Simulation summary

hexagonal Ca1 F2 (space group P6̄2m, hexagonal) | r2SCAN shifted to the HSE06 gap | direct absorption edge (α = 1 μm⁻¹) 9.40 eV | theoretical absorption onset relative to the band gap 0.04 eV | direct absorption edge (α = 10 μm⁻¹) 10.83 eV | direct optical absorption coefficient α at λ = 589 nm 0.00 per μm | ideal solar cell efficiency for a 0.5 μm thick absorber with direct absorption only 0.0 %
Fd-3m Ca2Ta2O7(110) on Fm-3m PbS(110) | r2SCAN+rVV10 with HSE06 band edges | barrier height for holes going from Ca₂Ta₂O₇ to PbS -2.72 eV | barrier height for electrons going from PbS to Ca₂Ta₂O₇ 0.547 eV
Si→In substitution at the WSi₂(110)/Si(111) junction interface, 1.95 x 10^14 cm^-2 | DFT (r2SCAN) (remark: an idealized interface; this method failed its lab check) | electron Schottky barrier height shift, doped minus undoped 0.14 eV
GdYb2VO6 (space group C2/m) | r2SCAN+U | heat of formation -3.24 eV per atom
orthorhombic Rh2 Sb1 Si1 (space group Pmc2₁, orthorhombic) | DFT (r2SCAN) | volume per atom 16.5 Å³ per atom
monoclinic C1 N1 Sc4 (space group P2/m, monoclinic), (101) surface plane, Sc termination above C | DFT (r2SCAN) | work function Φ 2.95 eV
Cu4MnS4 (space group I-42m) | hybrid DFT (HSE06) | theoretical bandgap Eg for a single spin orientation 2.98 eV
monoclinic Cr2 Sc1 Se6 Tl3 (space group C2/m, monoclinic) | DFT (r2SCAN) | volume per atom 24.4 Å³ per atom
cubic ordered In₀.₇₅Al₀.₂₅As (space group P4̄3m, cubic) | r2SCAN+rVV10 | frequency-pressure slope of the highest phonon mode 7.8 cm-1/GPa | mode gamma of the highest-energy phonon 1.50 | lowest mode Grüneisen parameter γi, excluding modes below 50 cm-1 -2.3 | modulus of volume elasticity 64 GPa
C2H20CdN6O12S2 (space group P-1) | hybrid DFT (HSE06) | theoretical minimum vertical gap between the valence and conduction bands 6.30 eV | theoretical energy gap including spin-orbit interaction 6.22 eV
monoclinic Ag1 Cs2 O7 P2 (space group Cc, monoclinic) | DFT (r2SCAN) | energy separation to the next valence band of the same spin 0.00 eV
tetragonal Ca1 In1 Mg1 (space group I4/mmm, tetragonal) | DFT (r2SCAN) | interband part of Im ε(ω) at a photon energy of 3 eV 6.8 | interband part of Im ε(ω) at a photon energy of 5 eV 3.8
WO₃(001)/CsS(101) junction | r2SCAN+rVV10 | ideal work of separation 0.431 J/m^2 | shortest interfacial contact distance 2.95 angstrom | interface dipole 3.50 eV
triclinic Li1 Nb1 Rb2 S4 (space group P1̄, triclinic), (001) surface plane, Rb termination above S, from the bulk band edges | r2SCAN+rVV10 | surface ionization energy 4.66 eV
rhombohedral Cd1 Cu4 S4 Se1 (space group R3m, rhombohedral) | DFT (r2SCAN) | softest optical mode frequency at q = 0 (negative if unstable) 28.99 cm-1
Ba11In6O3 (space group I4/mcm), neutral In vacancy, site 8h at 0.07 0.57 0, In-rich | DFT (r2SCAN) | unrelaxed formation energy E_f 1.81 eV
monoclinic Cd1 Cu1 Ga1 S3 (space group Cc, monoclinic), (101) surface plane | r2SCAN+rVV10 | surface energy 0.66 J/m^2
LiGaGe2Se6 (space group Cc) | DFT (r2SCAN) | ρ 4.26 g cm⁻³ | energy relative to competing phases 12 meV atom⁻¹ | atomisation energy per atom 3.33 eV per atom; vs experimental value: LiGaGe2Se6 (orthorhombic, Fdd2): density 4.384 g/cm³ (93 K, X-ray density)
tetragonal Cd1 Cl6 Li1 Mn1 (space group P4₂nm, tetragonal) | r2SCAN+U | zz component of the Mn electric-field-gradient tensor in its principal axis system -2.74 ×10²¹ V/m² | ηQ(Mn) 0.21 | Mn NQCC (absolute value) 21.9 MHz | position of the highest-frequency peak in the manganese NQR spectrum 6.50 MHz
tetragonal Ge4 Pt3 Rh1 Y2 (space group P4̄m2, tetragonal) | DFT (r2SCAN) | Drude plasma frequency 4.46 eV | root-mean-square Fermi velocity 5.37 ×10⁵ m/s | ρ·λ 13.8 ×10⁻¹⁶ Ω m² | lowest free-carrier plasma energy 4.13 eV | maximum plasma energy ħω_p 4.61 eV | product of resistivity and electron mean free path along the most favourable axis 12.8 ×10⁻¹⁶ Ω m²
orthorhombic Ba2 Bi2 Ca1 (space group Cmc2₁, orthorhombic) | r2SCAN+rVV10 and r2SCAN | elastic stiffness constant C44 12.1 GPa | elastic stiffness constant C55 19.8 GPa | elastic stiffness constant C66 21.2 GPa
a-HfZrON (21.4 at.% Hf, 14.8 at.% Zr, 46.6 at.% O and 17.2 at.% N) | r2SCAN+rVV10 (remark: a learned potential made the glass) | mass density 8.068 g cm⁻³ | modulus of elasticity 154.367 GPa | avg. CN of cations 6.194 | average bond length d_avg 2.137 angstrom | E_form -3.105 eV per atom
Sc2MgPd2 (space group Immm) | DFT (r2SCAN) | zz component of the Sc electric-field-gradient tensor in its principal axis system -1.40 ×10²¹ V/m² | ηQ(Sc) 0.16 | Sc NQCC (absolute value) 7.46 MHz | position of the highest-frequency peak in the scandium NQR spectrum 1.59 MHz | zz component of the Mg electric-field-gradient tensor in its principal axis system 2.77 ×10²¹ V/m² | ηQ(Mg) 0.53
LuNbₓTa₁₋ₓO₄ (x = 0.65) (space group C2/c, monoclinic), configurationally random alloy | hybrid DFT (HSE06) | theoretical energy gap including spin-orbit interaction 5.23 eV | theoretical minimum vertical gap between the valence and conduction bands 5.38 eV | theoretical bowing constant of the band gap 0.71 eV
orthorhombic Ag1 Ga3 Ti2 (space group Imm2, orthorhombic) | DFT (r2SCAN) | Ti 3d orbital occupancy per atom 2.9 | EF-referenced center of mass of the occupied Ti 3d partial DOS -1.62 eV | Ag 4d orbital occupancy per atom 9.7 | EF-referenced center of mass of the occupied Ag 4d partial DOS -5.99 eV | Ga 4s orbital occupancy per atom 1.1 | EF-referenced center of mass of the occupied Ga 4s partial DOS -7.48 eV
NaTiSe4 (space group P21/c), +2% biaxial strain in the (010) plane | r2SCAN+D3(BJ) | volume per atom 24.3 Å³ per atom; vs experimental value: unstrained NaTiSe4 (P21/c): volume 23.86 Å³/atom (diffraction)
orthorhombic Nb3 Si1 Te6 (space group Pnma, orthorhombic) | r2SCAN+rVV10 | heat of formation -0.56 eV per atom
monoclinic Ag1 Ga1 Mg1 Se3 (space group Cm, monoclinic), hole transport | HSE06 + SOC | thermopower at 900 K for a doping level of 1e+18 cm⁻³ 683 uV/K | thermopower at 900 K for a doping level of 1e+19 cm⁻³ 486 uV/K | thermopower at 900 K for a doping level of 1e+20 cm⁻³ 288 uV/K | thermopower at 900 K for a doping level of 1e+21 cm⁻³ 99 uV/K
tetragonal Ag4 In1 La2 Sn3 (space group P4̄m2, tetragonal) | DFT (r2SCAN) | CIELAB lightness L* 77 | colour parameter a* 0.00 | b* (CIELAB color) 2 | C* value in CIELAB color space 2
rhombohedral Ga2 Mo3 Ti3 (space group R32, rhombohedral) | DFT (r2SCAN) | Ti–Mo nearest-neighbor distance 2.49 angstrom | Ti–Ga nearest-neighbor distance 2.73 angstrom
hexagonal Ba1 Cu2 Ge1 (space group P6₃/mmc, hexagonal) | DFT (r2SCAN) (remark: metallic, and in good metals electrons carry most of the heat) | K/μ 2.43 | longitudinal sound velocity vL 3.81 km s⁻¹ | transverse wave speed cT 1.96 km s⁻¹ | mean sound speed 2.20 km s⁻¹ | Debye temperature (ΘD) 233 K | minimal lattice thermal conductivity (k_min) 0.55 W m⁻¹ K⁻¹
tetragonal Al5 La4 Sr1 (space group P4/mmm, tetragonal) | DFT (r2SCAN) | Drude plasma frequency 3.00 eV | root-mean-square Fermi velocity 4.52 ×10⁵ m/s | ρ·λ 30.2 ×10⁻¹⁶ Ω m² | lowest free-carrier plasma energy 2.53 eV | maximum plasma energy ħω_p 3.21 eV | product of resistivity and electron mean free path along the most favourable axis 25.5 ×10⁻¹⁶ Ω m²